| Crystal | Symmetry | System | Method | Remark | Result | lab value |
|---|---|---|---|---|---|---|
| Pt2AgNiSi4 | Pm | -1.5% biaxial strain in the (001) plane | BLYP | - | density of states within about 0.2 eV of the Fermi level 0.316 states/eV per atom | - |
| CuS2(100) [Pa-3] deposited on Sr2Sn(001) [Pnma] | - | - | r2SCAN+rVV10 with HSE06 band edges | this method failed a lab check: a barrier's change between two metals on one substrate | electron barrier 0.56 eV; hole barrier -0.03 eV | - |
| CdSeO3 | Pnma | - | r2SCAN+rVV10 | - | volume 13.4 Å³/atom | volume 13.43 Å³/atom (298 K, diffraction) |
| PdPt5As | P4/mmm | - | r2SCAN meta-GGA | - | states at the Fermi level per eV per atom of its element (Pd 4d) 0.63; states at the Fermi level per eV per atom of its element (Pt 5d) 0.76; states at the Fermi level per eV per atom of its element (As 4s) 0.11; states at the Fermi level per eV per atom of its element (As 4p) 0.20 | - |
| Ru6TiSc5 | Cmmm | - | r2SCAN meta-GGA | - | wavelength (dip in reflectance) 720 nm; reflectance (dip in reflectance) 32 % | - |
| Sr3CuZn3 | C2/m | - | r2SCAN meta-GGA | - | electrons per atom (filled shells, Cu 3d) 9.9; band centre from the Fermi level (filled shells, Cu 3d) -2.99 eV; electrons per atom (filled shells, Zn 3d) 10; band centre from the Fermi level (filled shells, Zn 3d) -7.35 eV | - |
| AlMnGe | Amm2 | - | r2SCAN meta-GGA | - | states at the Fermi level 0.26 per eV per atom | - |
| TiPt3Ga | C2/c | - | r2SCAN meta-GGA | - | plasma frequency 3.50 eV; rms Fermi velocity 4.31 ×10⁵ m/s; resistivity times mean free path 18.7 ×10⁻¹⁶ Ω m²; lowest plasma frequency 2.45 eV; highest plasma frequency 4.54 eV; resistivity times mean free path along best axis 11.5 ×10⁻¹⁶ Ω m² | - |
| Mn3LaSi2 | C2/m | - | r2SCAN meta-GGA | - | volume 18.1 Å³/atom | - |
| (100) Ga2CaSrN2 surface | P4mm | terminated by half a layer of SrGaN, with CaGaN beneath | r2SCAN meta-GGA | - | outer atoms move out from slab middle (Sr) 0.00 Å; outer atoms move out from slab middle (Ga) -0.25 Å; outer atoms move out from slab middle (N) -0.45 Å | - |
| PtYAs | P63/mmc | - | r2SCAN meta-GGA | - | volume 20.2 Å³/atom | - |
| VCr3InTe8 | R3m | - | r2SCAN+rVV10 | has imaginary modes | most imaginary phonon frequency -41 cm-1 | - |